C₆H₆NO₆PZn (P2₁/m); r2SCAN+rVV10; volume: 10.1 Å³/atom [measured: volume = 10.35 Å³/atom (293 K, diffraction)]
CuAlF₆ (R3̄); r2SCAN meta-GGA; rms displacement at 298 K (Cu, c): 0.060 Å; rms displacement at 298 K (Cu, perpendicular to c): 0.062 Å; rms displacement at 298 K (Al, c): 0.063 Å; rms displacement at 298 K (Al, perpendicular to c): 0.066 Å; rms displacement at 298 K (F, c): 0.090 Å; rms displacement at 298 K (F, perpendicular to c): 0.086 Å
RbTl₂YCl₆ (R3); r2SCAN+rVV10; volume: 32.6 Å³/atom
Y6As2Te3S (C2/m); r2SCAN+rVV10; elastic constant (C11): 172 GPa; elastic constant (C12): 23.5 GPa; elastic constant (C13): 33.3 GPa; elastic constant (C22): 138 GPa; elastic constant (C23): 67.8 GPa; elastic constant (C33): 129 GPa
PbSe (lead selenide) (Cmcm); r2SCAN with spin–orbit coupling (remark: The undoped crystal's own electrons and holes change the coefficient by 10 μV/K or more up to 10¹⁹ per cm³ at 900 K, and the second set's often at heavier doping and lower temperature too. Those values hang on the gap, and on giving electrons and holes the same relaxation time. r2SCAN usually makes a gap too narrow. HSE06 gives these bands a gap of 0.88 eV); undoped conductivity over relaxation time (a, 600 K): 0.013 ×10¹⁸ per Ω m s; undoped conductivity over relaxation time (a, 900 K): 0.24 ×10¹⁸ per Ω m s; undoped conductivity over relaxation time (b, 600 K): 0.0065 ×10¹⁸ per Ω m s; undoped conductivity over relaxation time (b, 900 K): 0.18 ×10¹⁸ per Ω m s; undoped conductivity over relaxation time (c, 600 K): 0.015 ×10¹⁸ per Ω m s; undoped conductivity over relaxation time (c, 900 K): 0.28 ×10¹⁸ per Ω m s
MgAl₂HfO₆ (R3); DFT (PBEsol); volume: 9.7 Å³/atom
Sr₃MnSb₂O₉ (P3̄m1); r2SCAN+U (remark: has imaginary modes; without LO-TO splitting); highest zone-center phonon: 752 cm-1
Zn₄SeS₃ (R3m), selenium vacancy defect; r2SCAN with HSE06 band edges (remark: further charges may be stable); zero phonon line (hole capture at charge -2): 2.30 eV; relaxation energy (hole capture at charge -2): 0.44 eV; mean phonon energy (hole capture at charge -2): 27 meV; lower bound on the Huang Rhys factor (hole capture at charge -2): 16.2; classical barrier to nonradiative capture (hole capture at charge -2): 1.96 eV; emission peak if radiative (hole capture at charge -2): 1.86 eV
RaBe₂P₂ (I4/mmm); r2SCAN shifted to the HSE06 gap; refractive index at long wavelengths: 3.00; electronic permittivity: 9.03; refractive index at 589 nm: 3.18; birefringence at long wavelengths: 0.115; birefringence at 589 nm: 0.225; onset of direct absorption at 1 per μm: 1.18 eV
Au₅Sn (Cmmm); r2SCAN meta-GGA; formation energy: 0.02 eV/atom [measured: Au5Sn (ζ′, hcp, R32): formation enthalpy = -34.8 kJ/mol]
CsCO2F (P21/m); r2SCAN meta-GGA; field gradient Vzz (O): -11.9 ×10²¹ V/m²; field gradient's asymmetry (O): 0.71; quadrupole coupling size (O): 7.36 MHz; highest NQR line (O): 2.04 MHz; field gradient Vzz (F): 21.3 ×10²¹ V/m²; field gradient's asymmetry (F): 0.28
MgCdBe4Te6 (P3m1); HSEsol; computed smallest direct gap: 2.504 eV
(111) Mo₄CH₂ surface (Pbam); r2SCAN meta-GGA; work function: 4.36 eV
W₂B(001)/MoSe₂(0001) Schottky contact; r2SCAN+rVV10 with HSE06 band edges (remark: this method failed a lab check: a barrier's change between two metals on one substrate); electron barrier: 0.57 eV; hole barrier: 0.83 eV
Ba₃HfV₂O₉ (C2); r2SCAN+U shifted to the HSE06 gap; computed onset above band gap: 0.38 eV; onset of direct absorption at 10 per μm: 3.01 eV; direct absorption at 589 nm: 0.00 per μm; efficiency of an ideal solar cell 0.5 μm thick by direct absorption: 4.0 %
Hf3CN2 (Immm), on the lattice of Hf3BN2; vdW-DF3-opt2; density of states within about 0.2 eV of the Fermi level: 0.269 states/eV per atom
Pr₂Sm₂O₄Se₃ (Amm2); r2SCAN meta-GGA; nearest neighbours (Sm–O): 2.27 Å; nearest neighbours (Pr–O): 2.38 Å; nearest neighbours (Se–Se): 2.46 Å
FeGa2Se3S (P1); r2SCAN meta-GGA; distance to the next valence band of its spin: 0.76 eV
bixbyite In2O3 (Ia-3), In 3d5/2 core level; HSE06 hybrid DFT; binding energy from the valence band top: 439.17 eV
CaSnS3 (R-3), at 300 K; r2SCAN meta-GGA; frequency below which heat is carried (50%): 41 cm-1; frequency below which heat is carried (90%): 130 cm-1
Cr5MnSi2 (P-4m2); r2SCAN meta-GGA; formation energy: -0.15 eV/atom
Hf₄ReOs₃ (Im3̄m); BEEF-vdW; formation energy: -0.61 eV/atom
RhAs₂ (rhodium diarsenide) (P2₁/c), silicon substitutional on arsenic, Wyckoff site 4e at 0.16, 0.13, 0.82, growth conditions giving the lowest defect formation energy; r2SCAN with HSE06 band edges; formation energy with Fermi level at valence band top (charge 0): 0.92 eV; formation energy with Fermi level at valence band top (charge -1): 0.93 eV
La₂CoAg (P2₁/m); r2SCAN meta-GGA; shear modulus: 15.8 GPa; Young's modulus: 42.4 GPa; Poisson ratio: 0.34; density: 7.13 g/cm³; hydrostatic bulk modulus: 43.4 GPa; universal anisotropy index: 0.65
SrAu10In2 (Fmmm); r2SCAN meta-GGA; resistivity times mean free path along worst axis: 22.9 ×10⁻¹⁶ Ω m²
V₃RhC (C2/m); r2SCAN meta-GGA; field gradient Vzz (Rh): -3.42 ×10²¹ V/m²; field gradient's asymmetry (Rh): 0.41; field gradient Vzz (C): 0.43 ×10²¹ V/m²; field gradient's asymmetry (C): 0.80
TaNb₃V₂C₃ (P3m1), neutral vanadium vacancy defect (site 1 of 2), 36-site supercell; HISS; density of states within about 0.4 eV of the Fermi level: 0.278 states/eV per atom
Tl₃AsSe₃ (thallium arsenic selenide) (R3m), based on the r²SCAN-rVV10 crystal structure; r2SCAN0; computed least direct gap: 1.82 eV [measured: band gap = 1.3 eV]
Sr₂CmSbO₆ (P2₁/c); HSE06 hybrid DFT; computed band gap: 4.30 eV
Sc5Pt2 (Ibam); r2SCAN meta-GGA; volume: 20.5 Å³/atom
Fe₆GeSi (P4/mmm); r2SCAN meta-GGA; colour CIELAB (L*): 82; colour CIELAB (a*): -2; colour CIELAB (C*): 9
amorphous Ta59Nb23Al18; r2SCAN meta-GGA (remark: a learned potential made the glass; some cells are partly ordered); harmonic heat capacity (100 K): 0.124 J/(g K); harmonic heat capacity (150 K): 0.152 J/(g K); harmonic heat capacity (200 K): 0.165 J/(g K); harmonic heat capacity (250 K): 0.172 J/(g K); harmonic heat capacity (300 K): 0.177 J/(g K); harmonic heat capacity (400 K): 0.181 J/(g K)